ZnGa3ON3 (P1) / r2SCAN / B0: 175 GPa
Rh2BiPS2 (P21) / PBEsol (remark: doubtful: two programs disagree under PBEsol) / average electron effective mass: 0.45 m₀
Cs3KTh2S6 (C2/m) / r2SCAN+rVV10 shifted to the HSE06 gap / real part of the refractive index for E ∥ c at 589 nm: 2.12 / RI at 589 nm (along b): 2.22 / refractive index at 589 nm normal to the bc plane: 2.23
PrTbNBr3 (C2/m) / HSE06 (remark: 4f levels left out) / calculated E_gap: 2.7 eV
MgSn2PbTe4 (P2/m) / PBEsol / mean Pb-site bond distance (CN = 6): 3.163 Å
CsScNpS5 (Cmcm) / r2SCAN+rVV10 / 300 K effective density of valence-band states NV: 1.5e+19 cm^-3 / splitting between the top valence band and the next same-spin band: 0.25 eV / ΔE to VB top of opposite spin: 0.66 eV
C11H17ClPd (P-1) / r2SCAN+rVV10 / ΔE_hull: 97 meV atom⁻¹ / cohesive energy (E_coh): 4.46 eV per atom / ρ: 1.94 g/cm3
K3ErV2O8 (P-3m1) / r2SCAN (remark: 4f levels left out) / calculated E_gap: 3.8 eV
YScZn2 (Fm-3m) / r2SCAN / CIE 1976 lightness: 74 / CIELAB red-green coordinate a*: 5 / yellowness (b*): 4 / C*: 6
Nb2CuCS2 (P3m1), (11-20) in-plane biaxial strain of -0.5% / r2SCAN+SOC / near-Fermi-level density of states (DOS, window half-width ≈ 0.2 eV): 0.244 states/eV per atom / E_strained − E_unstrained: 0.744 meV atom⁻¹ / mean in-plane normal stress in the tension-positive convention: -1.634 GPa
Ti3IrAl2N (Fd-3m) / r2SCAN / g(EF): 0.47 per eV per atom
gersdorffite (nickel arsenic sulfide) (P213) / rVV10 / near-Fermi-level density of states (DOS, window half-width ≈ 0.4 eV): 0.507 states/eV per atom
CaMnPF (P4/nmm) / r2SCAN / shear modulus G: 41 GPa / modulus of elasticity: 103 GPa
CuH10As4O16 (P-1) / r2SCAN+rVV10 / elastic stiffness C45: -6.1 GPa / elastic stiffness C46: -1.8 GPa / elastic stiffness C56: 3.3 GPa
RbSbBrF3 (P-1) / r2SCAN / lattice vibrational free energy at 50 K: 33 meV atom⁻¹ / lattice vibrational free energy at 100 K: 26 meV atom⁻¹ / lattice vibrational free energy at 200 K: 2 meV atom⁻¹ / lattice vibrational free energy at 298 K: -33 meV atom⁻¹ / lattice vibrational free energy at 600 K: -181 meV atom⁻¹ / lattice vibrational free energy at 1000 K: -435 meV atom⁻¹
HfZrAu2Al2 (Amm2) / HSE06 (remark: doubtful: the cell and its end members may not have kept one structure) / enthalpy of mixing ΔH_mix from the P-6m2 end members ZrAuAl and HfAuAl: -24.02 meV atom⁻¹
Co4Rh (I4/m) / r2SCAN / B0: 213 GPa
Fe2Mn7 (P-62m) / optPBE-vdW / near-Fermi-level density of states (DOS, window half-width ≈ 0.2 eV): 1.373 states/eV per atom
Sr5Al5Ge (P-6m2) / r2SCAN / resistivity–mean free path product along the worst axis: 40.8 ×10⁻¹⁶ Ω m²
Nb5VAl2 (I4/mmm) / r2SCAN+rVV10 / calculated E_gap: 0.0 eV
ZnWF6 (R-3) / HSE06 / calculated min. direct gap: 2.14 eV
Mg4Pd7Si6 (Im-3m) / r2SCAN / average Bader charge of Mg: 1.64 e / average Bader charge of Pd: -1.03 e / average Bader charge of Si: 0.10 e
calcium selenide (CaSe) (P63/mmc) / r2SCAN+rVV10 / mean Ca Bader volume: 13.9 Å^3 / mean Se Bader volume: 38.4 Å^3
defect chalcopyrite manganese gallium selenide / MACE-MPA-0 (machine-learned potential) / average volume per atom: 26 Å3/atom; vs experiment: volume = 24.76 Å³/atom (diffraction)